{"compound": "Zr2NiP", "space_group": "Amm2", "method": "PBEsol+DMFT", "electronic heat capacity coefficient [mJ/(mol K²)]": 7.400}
{"compound": "Ni₂PtCo₄", "space_group": "Cm", "method": "PBEsol+DMFT", "electronic heat capacity coefficient [mJ/(mol K²)]": 132.51}
{"compound": "P2Te2O9", "space_group": "Cc", "method": "r2SCAN", "mean atomic volume V_at (T = 300 K) [Å³/atom]": 13.39, "ρ(300 K) [g/cm^3]": 4.40, "static bulk modulus B_0 [GPa]": 56, "K(T = 0 K) [GPa]": 55, "K(T = 300 K) [GPa]": 53, "isobaric heat capacity at room temperature [J/(mol K)]": 221, "measured": "volume 13.21 Å³/atom (298 K, diffraction)"}
{"compound": "Sc2FeAg", "space_group": "P4/mmm", "method": "PBEsol+DMFT", "electronic heat capacity coefficient [mJ/(mol K²)]": 6.384}
{"compound": "CuPdZrHf", "space_group": "Amm2", "method": "r2SCAN", "ΔE_hull [meV per atom]": 45, "cohesive energy of the solid [eV atom⁻¹]": 5.40, "DOS at E_F [per eV per atom]": 0.70, "unenhanced Sommerfeld coefficient γ [mJ/(mol K²)]": 6.56, "volumetric mass density [g/cm^3]": 10.12, "formation energy per atom including spin-orbit coupling [eV atom⁻¹]": -0.393}
{"compound": "ZnSc₃C₂", "space_group": "P6₃/mmc", "method": "r2SCAN", "ΔE_hull [meV per atom]": 132, "cohesive energy of the solid [eV atom⁻¹]": 5.27, "DOS at E_F [per eV per atom]": 0.58, "unenhanced Sommerfeld coefficient γ [mJ/(mol K²)]": 8.22, "volumetric mass density [g/cm^3]": 3.91}
{"compound": "GaY₄Si₃", "space_group": "Pmm2", "method": "r2SCAN", "ΔE_hull [meV per atom]": 4, "cohesive energy of the solid [eV atom⁻¹]": 5.04, "DOS at E_F [per eV per atom]": 0.49, "unenhanced Sommerfeld coefficient γ [mJ/(mol K²)]": 9.28, "volumetric mass density [g/cm^3]": 4.75}
{"compound": "layered perovskite SRO214 (Sr2RuO4)", "method": "r2SCAN+DMFT at 600 K", "magnetic-ion character at the poorer band edge in DMFT, set to 0 if gapless or if a wide band determines the gap [%]": 0.00, "electronic heat capacity coefficient by DMFT [mJ/(mol K²)]": 18.27, "measured": "Sommerfeld coefficient 38.99 mJ/(mol K²) (K2NiF4-type, specific heat)"}
{"compound": "Co3InN", "space_group": "Pm-3m", "method": "PBEsol+DMFT", "electronic heat capacity coefficient [mJ/(mol K²)]": 35.755}
{"compound": "Ti₃SiC", "space_group": "Pnma", "method": "r2SCAN", "ΔE_hull [meV per atom]": 0.0, "cohesive energy of the solid [eV atom⁻¹]": 6.14, "DOS at E_F [per eV per atom]": 0.54, "unenhanced Sommerfeld coefficient γ [mJ/(mol K²)]": 6.35, "volumetric mass density [g/cm^3]": 4.54}
{"compound": "Sc5Hf3N8", "space_group": "R-3m", "method": "a learned potential, harmonic, at constant volume, without any electrons' part, on a structure that the potential relaxed and DFT didn't", "lattice specific heat C_v at 298 K (harmonic phonons, ML potential) [J/(mol K)]": 299}
{"compound": "molybdenum oxide dibromide (MoOBr2)", "space_group": "C2/m", "system": "(100) plane strained biaxially by +3.6%", "method": "PBEsol+DMFT", "electronic heat capacity coefficient [mJ/(mol K²)]": 6.416}
{"compound": "Sr3Y2UP6", "space_group": "C2/m", "method": "r2SCAN+rVV10", "heat capacity C_v at 50 K [J/(mol K)]": 71, "heat capacity C_v at 100 K [J/(mol K)]": 174, "heat capacity C_v at 200 K [J/(mol K)]": 256, "heat capacity C_v at 298 K [J/(mol K)]": 278, "heat capacity C_v at 600 K [J/(mol K)]": 294, "heat capacity C_v at 1000 K [J/(mol K)]": 298}
{"compound": "SrRu2GeAs", "space_group": "I4mm", "method": "PBEsol+DMFT", "electronic heat capacity coefficient [mJ/(mol K²)]": 6.205}
{"compound": "Mn₄La₃Si₄", "space_group": "I4̄3m", "method": "r2SCAN", "ΔE_hull [meV per atom]": 93, "cohesive energy of the solid [eV atom⁻¹]": 4.47, "DOS at E_F [per eV per atom]": 0.47, "unenhanced Sommerfeld coefficient γ [mJ/(mol K²)]": 12.1, "volumetric mass density [g/cm^3]": 5.49}
{"compound": "VTaSi₂Sb₂", "space_group": "P4mm", "method": "PBEsol+DMFT", "electronic heat capacity coefficient [mJ/(mol K²)]": 4.242}